Calculated properties

- Sc₂IrPt₃Si₄ (space group P4̄m2): r2SCAN atomic volume 16.0 A^3/atom
- Mg₄Au₂Ga (space group R3̄m): r2SCAN atomic volume 19.4 A^3/atom
- MnFeS₃ (space group P2₁/m): r2SCAN atomic volume 17.1 A^3/atom
- Zr₈C₃N₂ (space group C2/m): r2SCAN atomic volume 15.7 A^3/atom
- MgGa₂SnAs₄ (space group I4̄2m): r2SCAN+rVV10 atomic volume 24.8 A^3/atom
- CuNpI₆ (space group C2/m): r2SCAN+rVV10 atomic volume 38.5 A^3/atom
- Sr₂AlBiO₆ (space group I4/m): PET-MAD-S 1.6 (machine-learned potential) atomic volume 12.5 A^3/atom
- Nb₂CSb₂ (space group R3̄m): r2SCAN+rVV10 atomic volume 19.8 A^3/atom
- Ru₂NiCuAl₂ (space group P4mm): r2SCAN atomic volume 12.6 A^3/atom
- YScRuSi₂ (space group I4̄m2): r2SCAN atomic volume 18.1 A^3/atom
- Ba₂Zn (space group I4/mmm): vdW-DF3-opt2 atomic volume 41.0 A^3/atom
- RbZnO (space group Immm): r2SCAN+rVV10 atomic volume 24.4 A^3/atom
- w-boron nitride: MACE-MPA-0+D3(BJ) (machine-learned potential) atomic volume 5.8 A^3/atom; vs measured: BN (F-43m): volume 5.91 Å³/atom (diffraction)
- 1T-zirconium ditelluride (space group P3̄m1), -0.8% strain applied along the [11̄00] axis: rev-vdW-DF2 atomic volume 29.7 A^3/atom
- Sr7Tc9O27 (space group P-31m): r2SCAN atomic volume 12.5 A^3/atom
- HfPdIn (space group Cmcm): PBEsol atomic volume 18.6 A^3/atom
- Ni2AgZn (space group Fm-3m), at 16 GPa: PBEsol atomic volume 11.6 A^3/atom
- Y₄AuPTe₂ (space group P2/m): r2SCAN+rVV10 atomic volume 26.6 A^3/atom
- YPd12Bi3 (space group P4/mmm): r2SCAN atomic volume 17.2 A^3/atom
- C3H12InN (space group R3m): HSE06+D3 atomic volume 10.5 A^3/atom
- Sr₂ZnCd₃Sn₂Si₂ (space group C2): PBEsol atomic volume 23.8 A^3/atom
- CoAuIn₃ (space group P3m1): MS2 atomic volume 19.1 A^3/atom
- Rh2PdIn4 (space group I4/mmm): r2SCAN atomic volume 18.7 A^3/atom
- Sc3Co6Cd2In (space group C2/m): PET-OMat-S (machine-learned potential) atomic volume 14.9 A^3/atom